Computed values

| compound | symmetry | case | observed | theory | remark | result |
|---|---|---|---|---|---|---|
| Al substituting for Si at the ZrSi₂(010)/Si(001) interface | - | 1.69×10¹⁴ cm⁻² | - | r2SCAN | an idealized interface; this method failed its lab check | Schottky barrier height for electrons, φBn 0.29 eV; Schottky barrier height to p-type material, φBp 0.49 eV |
| GaPu₃S₆ | Cmc2₁ | - | - | r2SCAN | - | net magnetic moment μ 1.50 μB/atom |
| orthorhombic ErP₅O₁₄ | - | - | - | r2SCAN shifted to the HSE06 gap | - | refractive index at 589 nm for light polarized along a 1.62; b-axis refractive index at 589 nm 1.62; refractive index along the c axis at 589 nm 1.64 |
| melt-quenched amorphous Ge₅Si₅Te₉₀ (at.%) | - | - | - | r2SCAN with HSE06's shift | a learned potential made the glass; this method failed a lab check: Tauc gap, between like materials | calculated Tauc-plot optical bandgap 0.632 eV |
| BaYCuTe₃ | P2₁/m | - | - | r2SCAN+rVV10 | - | ΔEf -1.45 eV atom⁻¹ |
| R-3m KSmS2(0001) on R-3c Al2O3(0001) | - | - | - | r2SCAN+rVV10 | - | work of separation (WoS) 0.714 J/m^2; shortest distance across the interface 2.48 Å; interface dipole (ID) -2.36 eV |
| Sr₅Ga | P4/mmm | - | - | MACE-MPA-0 (machine-learned potential) | - | average volume per atom 45.2 Å³ per atom |
| B2AsSb | R3m | - | - | SG4 | - | average volume per atom 15.6 Å³ per atom |
| Sr₂CaBN₃ | P4/mmm | - | - | SevenNet-l3i5 (machine-learned potential) | - | ΔEf -0.99 eV atom⁻¹ |
| Ba2MgReN4 | P21/m | - | - | r2SCAN | - | √⟨u²⟩ per Cartesian component for Ba at 298 K 0.087 Å; √⟨u²⟩ per Cartesian component for Mg at 298 K 0.078 Å; √⟨u²⟩ per Cartesian component for Re at 298 K 0.062 Å; √⟨u²⟩ per Cartesian component for N at 298 K 0.093 Å |
| TiFeCoGa | F4̄3m | p-type transport | - | r2SCAN+SOC | The undoped crystal's own electrons and holes change the coefficient by 10 μV/K or more up to 10¹⁹ per cm³ at 300 K, up to 10²⁰ at 600 K and up to 10²⁰ at 900 K, and the second set's often at heavier doping and lower temperature too. Those values hang on the gap, and on giving electrons and holes the same relaxation time. HSE06 gives these bands a gap of 1.01 eV | maximum PF/τ at 600 K with a Seebeck coefficient of at least 100 μV/K in magnitude 14 ×10¹⁰ W/(m K² s) |
| rutile TiO2 | P42/mnm | - | volume 10.41 Å³/atom (diffraction) | Buckingham (force field) | - | average volume per atom 10.1 Å³ per atom |
| KTbMo₂O₈ | Pbcn | - | - | r2SCAN | - | EFG Vzz (K) 1.35 ×10²¹ V/m²; quadrupole asymmetry parameter for potassium 0.57; absolute value of eQV_zz/h at the potassium nucleus 1.97 MHz; highest K NQR frequency 1.04 MHz; EFG Vzz (Mo) -8.66 ×10²¹ V/m²; quadrupole asymmetry parameter for molybdenum 0.39 |
| YBiIn₂O₆ | P6̄m2 | - | - | r2SCAN | - | average volume per atom 14.7 Å³ per atom |
| CsKSbH | P3m1 | - | - | PBEsol | - | lowest optical phonon frequency at Γ (imaginary shown as negative) 37.26 cm⁻¹; one-third of the trace of the high-frequency dielectric tensor 5.402; polarization-averaged long-wavelength refractive index 2.324 |
| La₂Se₃ | P2₁/m | - | La2Se3 (Th3P4 type, I-43d): Debye temperature 240 K (calorimetric, from lattice specific heat at 70 K) | r2SCAN+rVV10 | - | max. phonon frequency 239 cm⁻¹; ωLO,max at Γ 239 cm⁻¹; mean phonon frequency 120 cm⁻¹; Debye characteristic temperature from the first moment of the phonon spectrum 230 K; largest phonon DOS gap 0 cm⁻¹; vibrational zero-point energy 22.3 meV per atom |
| Zr8N7 | C2/m | (100) surface, ending in half a plane of N over 4 Zr | - | r2SCAN | - | work function φ 4.70 eV |
| Ag₅Zn₆ | Immm | - | - | r2SCAN | - | elastic stiffness C44 31.4 GPa; elastic stiffness C55 36.8 GPa; elastic stiffness C66 28.7 GPa |
| calcite-type InBO₃ | - | - | - | r2SCANh | - | ΔEf -2.31 eV atom⁻¹ |
| Y₃ZrSb₄ | Cmmm | - | - | r2SCAN+rVV10 | - | calculated band gap including spin-orbit coupling 0.00 eV |
| Ag2MgSiTe4 | I-4 | - | - | r2SCAN+rVV10 | - | ΔEf -0.31 eV atom⁻¹ |
| C₁₂H₁₂I₃N₂Sb | P1̄ | - | - | r2SCAN+rVV10 | - | electron band mass 2.30 mₑ |
| CoP | Pnma | neutral cobalt vacancy, under cobalt-rich conditions | - | r2SCAN | - | energy of formation 1.39 eV |
| CoTe | P4/nmm | - | CoTe (hexagonal, P63/mmc): density 8.8 g/cm³ (298 K) | r2SCAN+rVV10 | - | crystal density 7.00 g/cm3; E_compound − E_competing phases 149 meV per atom; atomisation energy per atom 3.71 eV atom⁻¹; DOS(EF) 0.69 per eV per atom |